Calculated properties

Within r2SCAN+rVV10, the (001) surface of LiScO2 (Pnma) is found to have a surface formation energy of 1.3 J/m². Within r²SCAN, HfV₃Ga₂N₂ (#156) is found to have a ħω_p of 2.69 eV, a Fermi velocity vF (rms) of 2.51 ×10⁵ m/s, an electrical resistivity times electron MFP of 18.7 ×10⁻¹⁶ Ω m², a min. plasma freq. of 1.30 eV, a Drude plasma energy (maximum over directions) of 3.16 eV and a ρλ along the most favorable axis of 14.0 ×10⁻¹⁶ Ω m². Within r²SCAN, Na₃Cr₂ZrS₆ (#12) is found to have a Cr–S nearest-neighbor distance of 2.46 angstrom, a Zr–S nearest-neighbor distance of 2.55 angstrom and a Na–S nearest-neighbor distance of 2.79 angstrom. Cu₂GeTe₃(121) (Imm2) on Pt₃Ge(101) (I4/mcm) was studied in r2SCAN+rVV10, where its ideal work of separation (W_sep) equals 1.62 J/m², its minimum interfacial distance equals 2.50 angstrom and its contact potential difference Φ(Cu₂GeTe₃) − Φ(Pt₃Ge) equals -0.42 eV. Ca₅(AsO₄)₃(O₂) (#176) was studied in r²SCAN, where its N(EF) equals 0.050 per eV per atom. ScTiAl6 (P-6m2) was studied in r²SCAN, where its V/N equals 16 A^3/atom. Within r²SCAN, Li₂TlGaSe₄ (#39) (remark: doubtful: it includes the strain energy of another functional's geometry) is found to have an E_form of -0.9 eV atom⁻¹. Ba₃BP₃O₁₂ (#73) (for T = 300 K) was studied in r²SCAN, where its upper cut-off frequency enclosing 50% of the integrated spectral thermal conductivity κ(ω) equals 47 cm-1 and its upper cut-off frequency enclosing 90% of the integrated spectral thermal conductivity κ(ω) equals 404 cm-1. Within r²SCAN, Tl₂Cr₂O₇ (#2) is found to have a K0 of 22 GPa. Experiment gives CdTe (F-43m) a volume of 34.01 Å³/atom (diffraction). CdTe (R3m) was studied in GGA-PBEsol, where its V/N equals 34 A^3/atom. A substitutionally disordered alloy of Ti₀.₂₃₃Ta₀.₇₆₇C (#225) was studied in r²SCAN, where its V/N equals 11 A^3/atom. Within r²SCAN, ScSnF₇ (#4) is found to have a main Raman peak position of 650 cm-1, a percent area of the most intense Raman band of 23, a scattering efficiency of the strongest Raman line of 23 ×10⁻⁹ per cm per sr, a Raman scattering efficiency dS/dΩ summed over all modes of 100 ×10⁻⁹ per cm per sr and an average electronic contribution to the dielectric constant of 2.34.